Computed values

1. orthorhombic Sr₂ScInS₅ (Cmc2₁, No. 36): DFT (r2SCAN) (remark: without LO-TO splitting) ω_max(Γ) 377 1/cm
2. hexagonal GePBr (P6₃mc, No. 186), at p = 2 GPa: r²SCAN+D3(BJ) (remark: without LO-TO splitting) ω_max(Γ) 368 1/cm
3. orthorhombic CdPtSn₂O₆ (Cmmm, No. 65): DFT (r2SCAN) (remark: without LO-TO splitting) ω_max(Γ) 727 1/cm
4. rhombohedral ZrNF (R3̄m, No. 166): DFT (r2SCAN) (remark: without LO-TO splitting) ω_max(Γ) 617 1/cm
5. La6MnZnN2 (I4/mmm), +1.2% biaxial strain in the (110) plane: DFT-PBEsol (remark: without LO-TO splitting) ω_max(Γ) 359 1/cm
6. chalcopyrite ZnSnP₂ (I4̄2d, No. 122): DFT (r2SCAN) (remark: without LO-TO splitting) ω_max(Γ) 356 1/cm
7. orthorhombic V₂PtSi₂ (Immm, No. 71), cell parameters taken from V₂NiSi₂: hybrid DFT (HSE06) (remark: without LO-TO splitting) ω_max(Γ) 696 1/cm
8. CsCuCl3 (P6122): r²SCAN+rVV10 (remark: without LO-TO splitting) ω_max(Γ) 294 1/cm [lab value: highest zone-centre phonon 292 cm⁻¹ (distorted hexagonal perovskite, powder, 9.2 K, Raman spectroscopy)]
9. telluronevskite (Bi3TeSe2) (P-3m1): r²SCAN+rVV10 (remark: without LO-TO splitting) ω_max(Γ) 166 1/cm
10. TaAu5 (C2/m), at 6 GPa: DFT (r2SCAN) (remark: without LO-TO splitting) ω_max(Γ) 169 1/cm
11. Ti2NiAl8 (P4/mmm): MACE-MPA-0 (machine-learned potential) (remark: without LO-TO splitting) ω_max(Γ) 354 1/cm
12. tetragonal Zr₄CuP (P4/mcc, No. 124): DFT (r2SCAN) (remark: without LO-TO splitting) ω_max(Γ) 316 1/cm